DFT results

r2SCAN run on tetragonal BaPdSn3 (space group I4mm) (remark: without LO-TO splitting) finished: top zone-centre optical mode = 165 1/cm
PET-OMat, harmonic, on a structure that the potential relaxed and DFT didn't run on gamma-CuI (space group F-43m) (remark: without LO-TO splitting) finished: top zone-centre optical mode = 124 1/cm; vs measured: highest zone-centre phonon 133 cm⁻¹ (single crystal, 80 K, Raman)
r2SCAN+U run on rhombohedral NiScF6 (space group R-3) (remark: without LO-TO splitting) finished: top zone-centre optical mode = 625 1/cm
r2SCAN run on In5P2Bi3 (space group I-4m2) (remark: without LO-TO splitting) finished: top zone-centre optical mode = 277 1/cm
PBEsol run on orthorhombic TiNb2Al9 (space group Fmmm) (remark: without LO-TO splitting) finished: top zone-centre optical mode = 381 1/cm
PET-OMAD-S (machine-learned potential) run on cubic ScCu4In (space group F-43m) (remark: without LO-TO splitting) finished: top zone-centre optical mode = 300 1/cm
GFN1-xTB (tight binding) run on trigonal SnGe (space group P3m1), at 4.5 GPa (remark: without LO-TO splitting) finished: top zone-centre optical mode = 265 1/cm
SevenNet-l3i5 (machine-learned potential) run on rhombohedral BaBi2Sc2S7 (space group R32) (remark: without LO-TO splitting) finished: top zone-centre optical mode = 403 1/cm
HSE06 run on hexagonal ZrPt2Ga (space group P63/mmc) (remark: without LO-TO splitting) finished: top zone-centre optical mode = 223 1/cm
PBEsol run on orthorhombic PbCu3Te2Se2 (space group Fmm2) (remark: without LO-TO splitting) finished: top zone-centre optical mode = 210 1/cm
PBEsol run on tetragonal TaIrRhZn (space group I-4m2), +0.75% uniaxial strain along [001] (remark: without LO-TO splitting) finished: top zone-centre optical mode = 204 1/cm
GAM run on Sb2Al3As5 (space group I-4m2), at 3 GPa (remark: without LO-TO splitting) finished: top zone-centre optical mode = 374 1/cm
r2SCAN+rVV10 run on trigonal VMo2Se2S4 (space group P3m1) (remark: has imaginary modes; without LO-TO splitting) finished: top zone-centre optical mode = 465 1/cm
PBE0 run on cubic Ba2MnTeO6 (space group Fm-3m), +1.5% biaxial strain in the (001) plane, other dimensions held (remark: not the ground state; without LO-TO splitting) finished: top zone-centre optical mode = 699 1/cm
r2SCAN run on triclinic Ni2GaSeS2 (space group P1) (remark: without LO-TO splitting) finished: top zone-centre optical mode = 368 1/cm
PBEsol run on cubic CaIn2O4 (space group Fd-3m), -2.4% biaxial strain in the (001) plane (remark: without LO-TO splitting) finished: top zone-centre optical mode = 590 1/cm
PBEsol run on monoclinic Ca2VAsO7 (space group Cm) (remark: without LO-TO splitting) finished: top zone-centre optical mode = 915 1/cm
SOGGA run on orthorhombic ZnRuGa (space group Pmmm) (remark: without LO-TO splitting) finished: top zone-centre optical mode = 312 1/cm
r2SCAN run on TiO2-II (remark: without LO-TO splitting) finished: top zone-centre optical mode = 822 1/cm; vs measured: TiO2 (rutile, P42/mnm): highest zone-centre phonon 826 cm⁻¹ (Raman-active B2g mode)
PBEsol run on tetragonal Cd3SnSe4 (space group I-42m), on the lattice of Cd3ZnSe4 (remark: without LO-TO splitting) finished: top zone-centre optical mode = 227 1/cm
MACE-MPA-0 (machine-learned potential) run on hexagonal TiCuIn (space group P63/mmc) (remark: without LO-TO splitting) finished: top zone-centre optical mode = 207 1/cm
MACE-MPA-0 (machine-learned potential) run on tetragonal LiAgWO4 (space group I-4) (remark: without LO-TO splitting) finished: top zone-centre optical mode = 842 1/cm
r2SCAN run on TiSiO4 (space group P2/c) (remark: without LO-TO splitting) finished: top zone-centre optical mode = 867 1/cm
r2SCAN run on hexagonal TiSn (space group P63/mmc) (remark: without LO-TO splitting) finished: top zone-centre optical mode = 261 1/cm
r2SCAN+D3(BJ) run on triclinic C25H20BrNO3 (space group P1), at 1.5 GPa (remark: doubtful: the cell isn't fully relaxed; without LO-TO splitting) finished: top zone-centre optical mode = 3275 1/cm
PBEsol run on tetragonal UFe2P2 (space group P4/nmm) (remark: without LO-TO splitting) finished: top zone-centre optical mode = 465 1/cm
r2SCAN run on In3GaAsPSb2 (space group Cm), -1.5% biaxial strain in the (001) plane, other dimensions held (remark: without LO-TO splitting) finished: top zone-centre optical mode = 346 1/cm
r2SCAN+rVV10 run on tetragonal AgMg2AlTe4 (space group I-42m) (remark: without LO-TO splitting) finished: top zone-centre optical mode = 311 1/cm
r2SCAN run on LaFeN2 (space group P3121) (remark: without LO-TO splitting) finished: top zone-centre optical mode = 705 1/cm
r2SCAN run on BaLa2SnO6 (space group R3), +1.5% uniaxial strain along [0001] (remark: without LO-TO splitting) finished: top zone-centre optical mode = 566 1/cm
r2SCAN run on tetragonal Ti3Pt4Sb4 (space group I-42m) (remark: without LO-TO splitting) finished: top zone-centre optical mode = 274 1/cm
r2SCAN run on tetragonal CaMn2P2 (space group I4/mmm) (remark: has imaginary modes; without LO-TO splitting) finished: top zone-centre optical mode = 318 1/cm